formula & space group & system & method & remark & result & experiment \\
\hline
C$_6$H$_{14}$Cl$_2$MnN$_2$O$_4$ & P2$_1$ & - & r2SCAN+rVV10 shifted to the HSE06 gap & - & 589 nm refractive index along an indicatrix axis inclined at 40° to a 1.60; index of refraction for b-polarized light (589 nm) 1.60; 589 nm refractive index for polarization 30° off the c-axis 1.64 & - \\
Sc$_5$Ag$_4$Al & P4/mmm & - & DFT (r2SCAN) & - & calculated band gap E$_g$ 0.0 eV & - \\
quaternary Heusler CrFeCoGe & F$\bar{4}$3m & (110) surface, t$_{film}$ = 4.0 Å & hybrid DFT (HSE06) & doubtful & work function φ 4.2 eV & - \\
HoP & Fm-3m & electrons & hybrid DFT (HSE06) & - & Seebeck coefficient α for a doping density of 1e+18/cm³ at 300 K -5 μV K⁻¹; Seebeck coefficient α for a doping density of 1e+19/cm³ at 300 K -5 μV K⁻¹; Seebeck coefficient α for a doping density of 1e+20/cm³ at 300 K -7 μV K⁻¹; Seebeck coefficient α for a doping density of 1e+21/cm³ at 300 K -16 μV K⁻¹ & - \\
Ba2TmReO6 & Fm-3m & - & DFT (r2SCAN) & - & highest nuclear quadrupole resonance frequency of oxygen 0.472 MHz & - \\
ZrNbGeS$_6$ & P3m1 & - & MVS & - & average DOS within approximately ±0.2 eV of the Fermi level 0.278 states/eV per atom & - \\
CsSrRuCl6 & P312 & - & r2SCAN+rVV10 shifted to the HSE06 gap & - & ordinary refractive index at 589 nm 1.75; n (E ∥ c, λ = 589 nm) 1.72 & - \\
N (nitrogen) & R$\bar{3}$c & +3.6% [1$\bar{1}$00]/[11$\bar{2}$0] shear strain & DD-RSH-CAM & - & calculated direct gap E$_g$,dir 14.97 eV & N2 (Pa-3): optical gap = 8.5 eV (film, 6 K, VUV absorption) \\
LaRuSiO$_5$ & C2/c & - & hybrid DFT (HSE06) & - & formation energy per atom -2.6 eV atom⁻¹ & - \\
Sc$_2$ZrFe & Imm2 & - & DFT (r2SCAN) & - & principal component of the electric field gradient at the zirconium site 6.56 ×10²¹ V/m²; η of the EFG at Zr 0.50; modulus of the zirconium nuclear quadrupole coupling e²Qq/h 27.9 MHz; highest nuclear quadrupole resonance frequency of zirconium 8.02 MHz; principal component of the electric field gradient at the iron site -4.17 ×10²¹ V/m²; η of the EFG at Fe 0.52 & - \\
CoAlF5 & C2/m & - & hybrid DFT (HSE06) & - & calculated direct gap E$_g$^dir 5.19 eV & - \\
SrNi$_2$Pt$_3$ & P6/mmm & - & DFT (r2SCAN) & - & N(E$_F$) including spin-orbit coupling 0.61 per eV per atom & - \\
Au3InAl & P21/m & (001) surface, 16.1 Å film & r2SCAN-L & - & average DOS within approximately ±0.2 eV of the Fermi level 0.305 states/eV per atom & - \\
LaMn4Ge6 & Cm & - & DFT (r2SCAN) & - & g(E$_F$) 0.35 per eV per atom & - \\
Ca$_5$FeO$_6$ & C2/m & at a temperature of 600 K & r2SCAN+U & - & phonon thermal conductivity 3.2 W m⁻¹ K⁻¹; lattice thermal conductivity without isotope scattering 3.2 W m⁻¹ K⁻¹; phonon thermal conductivity κ$_{ph}$ in grains of size 100 nm 2.5 W m⁻¹ K⁻¹; phonon thermal diffusivity D$_{ph}$ 1.1 mm²/s; constant-volume volumetric heat capacity ρc_v 3.01 MJ/(m³ K); heat-capacity-weighted anharmonic linewidth-to-frequency ratio in percent 7.3 & - \\
Y$_5$Sb$_4$Se & Immm & - & r2SCAN+rVV10 & - & energy width ΔE of the hyperbolic window 0.00 eV; avg. Im ε$_{inter}$ for λ from 800 to 2500 nm 3.2 & - \\